Calculated properties

* Li2TaNbSe4 in P-6m2: r2SCAN+rVV10 D_calc 6.98 g/cm3, formation energy with respect to competing phases 41 meV atom⁻¹, atomisation energy per atom 4.81 eV atom⁻¹
* ZnSe in Fm-3m: r2SCAN+rVV10 average volume per atom 18.5 A^3/atom; vs lab value: ZnSe (F-43m): volume 22.55 Å³/atom (diffraction)